First-principles data

Compound; Symmetry; System; Functional; Remark; Result; experiment
PuOs₂; P6₃/mmc, no. 194; -; PBEsol+SOC; -; "density of states within about 0.4 eV of the Fermi energy 1.926 states/eV per atom; max. atomic spin moment ms 4.098 Bohr magnetons; magnitude of the largest atomic orbital magnetic moment 2.344 Bohr magnetons"; -
FeCuSb; P4/nmm, no. 129; -; HSE06 hybrid DFT; -; theoretical band gap 0.00 eV; -
C5H5CuIN3O2; P21/c; -; r²SCAN+rVV10; -; "formation energy relative to the convex hull 340 meV atom⁻¹; energy of cohesion 4.60 eV atom⁻¹; theoretical density 2.71 g/cm³; formation energy E_f calculated with spin–orbit coupling (SOC) -0.132 eV atom⁻¹"; -
Ba₂BiTaO₆; Pmm2, no. 25; -; HSE06@PBE; -; theoretical Eg (direct) 3.342 eV; Ba2BiTaO6 (R-3): band gap = 3.2 eV (film, 40 nm, optical absorption)
RhPt3; Pm-3m; -; r2SCAN meta-GGA; -; E_f -0.01 eV atom⁻¹; -
RbLiMgSe₂; C2/m, no. 12; -; r²SCAN+rVV10; -; "formation energy relative to the convex hull 13 meV atom⁻¹; energy of cohesion 3.42 eV atom⁻¹; theoretical density 3.47 g/cm³"; -
orthorhombic La₂CoO₄; Cmce, no. 64; -; HSE06 (on a learned potential's structures, which DFT didn't relax again where its forces were small, with any size correction from that potential's own relaxations, and in HSE06's lattice); here with no correction for the supercell's size; HSE06 hybrid-functional diffusion barrier of oxygen vacancies along the easiest route 0.59 eV; -
SnTeS₄; C2/m, no. 12; -; r²SCAN+rVV10 shifted to the HSE06 gap; -; "theoretical absorption onset energy minus bandgap 0.50 eV; direct absorption edge (α = 10 μm⁻¹) 2.02 eV; linear absorption coefficient (direct transitions, 589 nm) 27 per μm; limiting efficiency of a 0.5-micrometre-thick solar cell based on the direct absorption spectrum 18.4 %"; -
Rb₂TeCl₆(110) covered by fcc Co(110), lattice match 4; -; -; r²SCAN+rVV10; -; "shortest distance across the interface 2.27 Å; interface dipole (ID) -0.917 eV"; -
rutile (TiO₂); -; point defect Ir_Ti; DD-RSH-CAM; further charges may be stable; "zero-phonon transition energy for hole capture by the q = -1 defect 2.08 eV; reorganization energy for hole capture by the q = -1 defect 0.69 eV; avg. phonon energy (h⁺ capture at q = -1) 88 meV; lower-bound estimate of the Huang–Rhys parameter S for hole trapping in charge state -1 7.8; classical energy barrier for hole capture by multiphonon emission at charge -1 0.69 eV; emission peak energy for radiative hole capture in charge state -1 1.38 eV"; -
LiVO₂(TeO₃); P2₁2₁2₁, no. 19; point defect v_O, site 4a at 0.18 0.68 0.08; DD-RSH-CAM; further charges may be stable; "(2+/1+) thermodynamic transition level above the valence band edge 1.68 eV; (2+/1+) thermodynamic transition level below the conduction band edge 3.57 eV"; -
Sc6OsTe2; P-62m; -; r2SCAN meta-GGA; -; "unscreened intraband plasma energy 1.76 eV; lowest bare plasma energy over all polarisations 1.56 eV; lowest plasmon excitation energy 15.34 eV; Q_LSP (−ε′/ε″) at 633 nm 0.27; opaque-surface solar absorptance α_sol 48 %; daylight transmittance of a 10 nm film 40 %"; -
Sc3Ag9Zn2; Immm; -; r2SCAN meta-GGA; -; theoretical band gap 0.00 eV; -
Li₂GeF₆; P321, no. 150; -; r2SCAN meta-GGA; signs depend on the cell's orientation; "ionic part of the EO coefficient r11 0.09 pm/V; ionic part of the EO coefficient r41 -0.08 pm/V"; -
NiSnTeO₆; P3̄1c, no. 163; -; r²SCAN+U; -; "electric field gradient Vzz at Ni -0.32 ×10²¹ V/m²; asymmetry parameter of the electric field gradient at Ni 0.00; Ni quadrupolar coupling constant CQ (absolute value) 1.27 MHz; highest ν_NQR(Ni) 0.636 MHz; electric field gradient Vzz at Sn 7.97 ×10²¹ V/m²; asymmetry parameter of the electric field gradient at Sn 0.00"; -
Sc2MgCBi; P4/mmm; -; r2SCAN meta-GGA; -; ρλ figure of merit along the worst transport axis 22.7 ×10⁻¹⁶ Ω m²; -